DFT results

At the DFT-PBEsol level, B1 In1 N4 Sc2 [R3m] (remark: without LO-TO splitting) shows a highest zone-center phonon frequency of 714 cm-1.
According to r²SCAN+rVV10, cubic trisodium bismuthide has a net magnetic moment of 0.00 μB/atom.
According to DFT-PBEsol, O4 Rb3 Tc1 [I$\bar{4}$2m] (-1% uniaxial deformation along [100]) has a mean electron effective mass of 1.46 m_e.
According to DFT-r2SCAN, molybdenum monophosphide (MoP) [I4$_1$md] has a resistivity rise at 300 K of 0.40 % per K, a resistivity at 77 K of 2.7 μΩ cm, a resistivity of 8nm wire along best of three axes at 300 K of 33 μΩ cm, a current weighted mean free path at 300 K of 4.5 nm, a Drude lifetime at 300 K of 8.3 fs and an electronic thermal conductivity by Wiedemann Franz at 300 K of 26 W/(m K).
According to r²SCAN+rVV10, Bi2 Fe1 Y6 [P$\bar{6}$2m] has a density of 6.61 g/cm³.
According to DFT-HSE06, a Pb-for-Bi substitution in skippenite (Bi$_2$TeSe$_2$) has a transition level above valence band (0/-1) of 0.00 eV and a transition level below conduction band (0/-1) of 1.19 eV.
At the DFT-HSE06 level, As4 B2 Ga3 Sb1 [Imm2] (remark: doubtful) shows a calculated band gap of 0.30 eV.
At the DFT-r2SCAN level, Al3 Ni3 Sc2 Zr1 [Amm2] shows an electrons per atom (filled shells, Al 3p) of 2.5 and a band centre from the Fermi level (filled shells, Al 3p) of -2.80 eV.
At the DFT-HSE06 level, P-4m2 InGaAs2(112) [zincblende (110)] on F-43m InAs(110), fit 2 (remark: not checked against measurements) shows a valence offset (film less substrate) of 0.03 eV and a conduction offset (film less substrate) of 0.33 eV.
According to DFT-r2SCAN, La2Ag3Au4 [Fmmm] has a plasma frequency of 3.90 eV, a rms Fermi velocity of 4.79 ×10⁵ m/s, a resistivity times mean free path of 17.2 ×10⁻¹⁶ Ω m², a lowest plasma frequency of 3.67 eV, a highest plasma frequency of 4.02 eV and a resistivity times mean free path along best axis of 16.6 ×10⁻¹⁶ Ω m².
At the DFT-PBEsol level, Sr2ThAg2S5 [C2/m] shows a bulk modulus of 53 GPa.
According to DFT-r2SCAN, Eu1 O6 Rh1 Sr3 [R$\bar{3}$c] (T = 300 K) has a lattice thermal conductivity (a) of 3.6 W/(m K), a lattice thermal conductivity (b) of 3.6 W/(m K) and a lattice thermal conductivity (c) of 6.0 W/(m K).
At the PBEsol+U level, Br4 Cd1 V1 [C2/m] (↑↑↓) shows a net magnetic moment of 0.17 μB/atom.
According to DFT-r2SCAN, Al1 Cu2 Ga1 Se4 [I$\bar{4}$] has a volume of 21.7 Å³/atom.
According to r²SCAN+rVV10 and r²SCAN, CuAu-ordered CuAlSe2 [P-4m2] has an electron Frohlich coupling of 0.390, an electron polaron binding of 15 meV, an electron polaron mass of 0.23 m_e, a hole Frohlich coupling of 0.714, a hole polaron binding of 27 meV and a hole polaron mass of 0.72 m_e.
According to DFT-r2SCAN, Mn1 O10 Pa4 [I4/m] has a magnetisation of 0.18 T and a spin polarisation at Fermi level of -99 %.
According to r²SCAN+U, Ni7 O24 P6 Tl4 [Cm] has an elastic constant (C46) of 0.7 GPa.
At the DFT-r2SCAN level, the (312) surface of Ta4Rh5Sb5 [I-4] (ending in Ta2RhSb3 (out of Ta4Rh3Sb4) over Rh (out of RhSb) and Rh, from the bulk band edges) shows a surface ionization energy of 4.96 eV.
According to HSE06 with spin–orbit coupling, holes in cristobalite-type boron orthophosphate has a Seebeck coefficient at 600 K (doping 1e+18 per cm³) of 888 μV/K, a Seebeck coefficient at 600 K (doping 1e+19 per cm³) of 690 μV/K, a Seebeck coefficient at 600 K (doping 1e+20 per cm³) of 492 μV/K and a Seebeck coefficient at 600 K (doping 1e+21 per cm³) of 294 μV/K.
According to DFT-r2SCAN, Tm(SeO3)F [P21/c] has a bulk modulus of 76 GPa.
According to DFT-r2SCAN, RbGe3NbO9 [P-6c2] (remark: without LO-TO splitting) has a highest zone-center phonon frequency of 976 cm-1. In the lab, RbGe3NbO9 (P-6c2) shows a highest zone-centre phonon of 990 cm⁻¹ (powder, Raman).
At the DFT-r2SCAN level, Zr2Rh2Ga [Immm] shows an interband ε2 (3 eV) of 17 and an interband ε2 (5 eV) of 12.
At the HSE06 with spin–orbit coupling level, electrons as charge carriers in Cu1 P1 Se4 [C2/c] shows a Seebeck coefficient at 900 K (doping 1e+18 per cm³) of -685 μV/K, a Seebeck coefficient at 900 K (doping 1e+19 per cm³) of -540 μV/K, a Seebeck coefficient at 900 K (doping 1e+20 per cm³) of -343 μV/K and a Seebeck coefficient at 900 K (doping 1e+21 per cm³) of -149 μV/K.
According to r²SCAN+rVV10, Au(111) on a SrF$_2$(111) substrate (remark: this method failed a lab check: a work of adhesion's change between two substrates) has a work of separation of 0.45 J/m², a work of adhesion (at most twice the metal's surface energy) of 0.45 J/m² and a contact angle of 129 degrees.